Computed values

Formula	Symmetry	System	Method	Result	experiment
NiPO4	C2/c	-	r2SCAN+rVV10	calculated density 4.35 g/cm³; cohesive energy Ec 5.12 eV per atom; D(EF) 0.09 per eV per atom	-
trigonal Pd2CuSb	No. 156	-	r2SCAN	density of states within about 0.2 eV of the Fermi energy 0.391 states/eV per atom; average Fermi velocity 5.442 10⁵ m/s; intraband plasma frequency ωp (isotropic average) 4.909 eV; ab-plane unscreened plasma frequency 5.317 eV; intraband plasma frequency ωp (E ∥ c) 3.967 eV; ρ0λ averaged over transport directions 14.02 10⁻¹⁶ Ω m²	-
InS	-	sheet	PBE	ionization potential (IP) 6.35 eV	-
tetragonal KLaO2	No. 129	-	HSE06	cell volume per atom 22.5 Å3/atom	KLaO2 (R-3m): volume = 18.49 Å³/atom (diffraction)